DFT results

With r2SCAN+rVV10, we obtain for K5AgO2S (P4/mmm, tetragonal) a basal-plane hole effective mass of 2.4 m_e and a m*h,∥c of 13 m_e.
With r2SCAN, we obtain for Mg3CuS2Te2 (C2, monoclinic) (remark: doubtful: it includes the strain energy of another functional's geometry) a mixing energy relative to Cu2STe and Mg2STe in the I-42d structure of 86.37 meV per atom.
Calculations on AgBS2 (P21) with r2SCAN (remark: signs depend on the cell's orientation) yield a piezoelectric polarisation per unit strain, e34 of 0.18 C/m2 and a piezoelectric polarisation per unit strain, e36 of -0.04 C/m2.
With r2SCAN, we obtain for a sulfur interstitial defect in TiNb3Sn2C2 (P3m1, trigonal) a binding energy (BE) of one additional S atom of -2.60 eV, a V(host + one S atom) − V(host) of 24.3 Å³ and a change in total magnetic moment of the cell on adding one S atom of 0.00 μB.
With r2SCAN, we obtain for LaMg2InSi (I4mm, tetragonal) a d ln M/d ln V of 6.34 and a B of 58.5 GPa.
Calculations on oxygen substituting for fluorine in Ba3HfF10 (Cmcm, orthorhombic) (Wyckoff position 8g (0.16, 0.6, 0.25)) with r2SCAN with HSE06 band edges yield an Ec − ε(2+/3+) of 8.82 eV, an ε(1+/2+) − Ev of 1.31 eV, an Ec − ε(1+/2+) of 7.64 eV, an ε(0/1+) − Ev of 2.13 eV and an Ec − ε(0/1+) of 6.82 eV.
Calculations on amorphous Ge31Te28Se22S19 with r2SCAN with HSE06's shift (remark: a learned potential made the glass) yield a refractive index n at λ = 1550 nm of 3.027.
With PET-OMat-S (machine-learned potential), we obtain for Ta2PdSi2 (Immm) (remark: without LO-TO splitting) a highest Γ-point phonon frequency of 475 cm^-1.
Calculations on a (100)-oriented FeRh2Sn surface (I4/mmm, tetragonal) (slab thickness = 8.2 Å) with HSE06 (remark: doubtful) yield a spin polarisation in the vicinity of the Fermi level of -2.88 %.
Calculations on Zn2TiTe4 (I-42m, tetragonal) with LDA yield an atomic volume of 29.2 A^3/atom.
With r2SCAN, we obtain for HfMoAg (P4/nmm, tetragonal) a theoretical Eg (with SOC) of 0.00 eV.
Calculations on SOCl2 (P21/c) with r2SCAN+rVV10 yield a formation energy from the elements of -0.70 eV atom⁻¹.
With r2SCAN, we obtain for KNa2ZrF8 (P2/m, monoclinic) an electric field gradient Vzz at K of 3.00 ×10²¹ V/m², a K-site field-gradient asymmetry parameter of 0.07, a magnitude of CQ(K) of 4.37 MHz, a K NQR frequency ν_NQR (highest line) of 2.19 MHz, an electric field gradient Vzz at Na of -1.07 ×10²¹ V/m² and a Na-site field-gradient asymmetry parameter of 0.81.
With MACE-MPA-0 (machine-learned potential), we obtain for cubic cadmium telluride (under uniaxial strain of -1.6% in the [110] direction) an atomic volume of 36.6 A^3/atom. When unstrained CdTe (F-43m) is measured, the volume is 34.01 Å³/atom (diffraction).
With r2SCAN, we obtain for Mg2Hf2Ti (I4/mmm, tetragonal) a min. optical phonon freq. at Γ (imag. as negative) of 73.96 cm^-1.
Calculations on Ca4AgAs (P2/m) with optB88-vdW+U yield a theoretical electronic band gap of 0.00 eV.